First-principles data

r2SCAN + spin-orbit coupling gives n-type carriers in beta-gold monoselenide (remark: The undoped crystal's own electrons and holes change the coefficient by 10 μV/K or more up to 10²⁰ per cm³ at 300 K, up to 10²⁰ at 600 K and up to 10²⁰ at 900 K, and the second set's often at heavier doping and lower temperature too. Those values hang on the overlap, and on giving electrons and holes the same relaxation time. r2SCAN can close a real gap. HSE06 gives these bands a gap of 0.15 eV) a Seebeck coefficient at 900 K (doping 1e+18 per cm³) of -34 μV/K, a Seebeck coefficient at 900 K (doping 1e+19 per cm³) of -38 μV/K, a Seebeck coefficient at 900 K (doping 1e+20 per cm³) of -69 μV/K and a Seebeck coefficient at 900 K (doping 1e+21 per cm³) of -60 μV/K. HSE06 hybrid DFT predicts that calcium aluminum arsenide (Ca3Al2As4) in #15 has a magnetic moment of 0.00 μB/atom. r2SCAN meta-GGA predicts that Sc4Ir2Al intermetallic in #166 has an electrons per atom (filled shells, Sc 3d) of 1.8, a band centre from the Fermi level (filled shells, Sc 3d) of -2.11 eV, an electrons per atom (filled shells, Ir 5d) of 8.1, a band centre from the Fermi level (filled shells, Ir 5d) of -2.88 eV, an electrons per atom (filled shells, Al 3p) of 2.7 and a band centre from the Fermi level (filled shells, Al 3p) of -2.47 eV. Boltzmann equation in r2SCAN gives lanthanum copper oxide (LaCuO2) in #194 (temperature: 300) a mean lattice thermal conductivity at 300 K by the Boltzmann equation in r2SCAN of 13.63 W/(m K), a lattice thermal conductivity in its worst direction at 300 K by the Boltzmann equation in r2SCAN of 12.73 W/(m K), a ratio of the best direction's lattice thermal conductivity to the worst's at 300 K by the Boltzmann equation in r2SCAN of 1.21, a mean width of the phonons, as a share of their frequency, at 300 K by the Boltzmann equation in r2SCAN of 2.51 % and a share of the lattice thermal conductivity that is tunnelling between modes at 300 K by the Boltzmann equation in r2SCAN of 0.97 %. r2SCAN meta-GGA gives BaMg3 intermetallic in #63 a width of hyperbolic range of 0.00 eV and a mean interband ε2 from 800 to 2500 nm of 43. PET-OMAD-S (machine-learned potential) predicts that Al2Ga2InBAs6 in #8 has a formation energy of -0.18 eV/atom. HSE06 + spin-orbit coupling predicts that n-type carriers in CaTiO3 (calcium titanate) in #74 has a highest power factor over relaxation time (300 K) of 22 ×10¹⁰ W/(m K² s), a highest power factor over relaxation time (600 K) of 63 ×10¹⁰ W/(m K² s) and a highest power factor over relaxation time (900 K) of 100 ×10¹⁰ W/(m K² s). r2SCAN + spin-orbit coupling gives InCuTeS in #24 (remark: The undoped crystal's own electrons and holes change the coefficient by 10 μV/K or more up to 10¹⁸ per cm³ at 300 K, up to 10¹⁹ at 600 K and up to 10²⁰ at 900 K, and the second set's often at heavier doping and lower temperature too. Those values, of which some even have their sign reversed, hang on the gap, and on giving electrons and holes the same relaxation time. r2SCAN usually makes a gap too narrow. HSE06 gives these bands a gap of 0.71 eV) a undoped conductivity over relaxation time (c, 300 K) of 0.037 ×10¹⁸ per Ω m s, a undoped conductivity over relaxation time (c, 600 K) of 0.46 ×10¹⁸ per Ω m s and a undoped conductivity over relaxation time (c, 900 K) of 1.4 ×10¹⁸ per Ω m s. r2SCAN+rVV10 predicts that Cd4SiS4Cl4 in F-43m has a magnetic moment of 0.00 μB/atom. r2SCAN+U predicts that CdV2P4O14 in #2 has a volume of 11.9 Å³/atom. Experiment gives it a volume of 11.79 Å³/atom (diffraction). r2SCAN meta-GGA predicts that Co4PtRh3 intermetallic in #160 (on the lattice of Co4PtMn3) has a magnetic moment of 1.33 μB/atom. r2SCAN with HSE06 band edges gives a vanadium antisite on the Ta site in tantalum vanadium oxide (Ta9VO25) in #82 (site 8g at 0.12 0.68 1.0) a zero phonon line (hole capture at charge -1) of 2.62 eV, a relaxation energy (hole capture at charge -1) of 0.86 eV, a mean phonon energy (hole capture at charge -1) of 90 meV, a lower bound on the Huang Rhys factor (hole capture at charge -1) of 9.5, a classical barrier to nonradiative capture (hole capture at charge -1) of 0.91 eV and an emission peak if radiative (hole capture at charge -1) of 1.76 eV. r2SCAN meta-GGA gives Y6CuAu5 intermetallic in #65 a width of hyperbolic range of 0.00 eV and a mean interband ε2 from 800 to 2500 nm of 29. r2SCAN+rVV10 with HSE06 band edges predicts that a film of orthorhombic RuSb2(010) on tetragonal Bi2O2Se(112), coincidence cell 2 has a valence offset (film less substrate) of 0.747 eV and a conduction offset (film less substrate) of 0.320 eV. r2SCAN meta-GGA predicts that lanthanum silver oxide (La3AgO5) in #12 has a magnetic moment of 0.00 μB/atom. PBEsol+DMFT at 600 K gives double perovskite MoMnBa2O6 in #225 a magnetic ions' share of the states at the poorer edge of the gap by DMFT, taken as 0 if there is no gap or a wide band sets it of 0.00 %. r2SCAN meta-GGA predicts that Ca2Ir2Zn3Sn intermetallic in #8 has a mean Bader basin volume (Ca) of 14.1 Å³, a mean Bader basin volume (Ir) of 26.7 Å³, a mean Bader basin volume (Zn) of 18.0 Å³ and a mean Bader basin volume (Sn) of 24.5 Å³. HSE06 hybrid DFT predicts that NbAs3O8 in Pc has a theoretical least direct gap of 3.71 eV and a theoretical band gap with spin-orbit coupling of 3.33 eV. SevenNet-0 (machine-learned potential) gives ordered Cd0.2Hg0.4Zn0.4Te in #160 a formation energy of -0.36 eV/atom. HSE06 hybrid DFT gives RhTi2Te4 in C2/m a theoretical band gap of 0.00 eV. r2SCAN+U predicts that BaY2CoO5 in Pnma has an electron mass (along c) of 1.4 m_e, an electron mass (along b) of 2.3 m_e and an electron mass (along a) of 30 m_e. r2SCAN meta-GGA gives LaPdCuLi in R3m (+1.2% shear strain between [11-20] and [1-100]) a density of states within about 0.2 eV of the Fermi level of 0.455 states/eV per atom, a mean Fermi velocity of 4.644 10⁵ m/s, an energy relative to the unstrained cell of 0.242 meV/atom and a shear stress of 0.314 GPa. r2SCAN+rVV10 predicts that hexagonal BeO(11-20) grown on cubic Ag2O(110) has a work of separation of 0.872 J/m², a shortest distance across of 1.64 Å and an interface dipole of 0.621 eV. r2SCAN+rVV10 predicts that ZnCaAsCl in #166 has an electron effective mass of 0.17 m_e.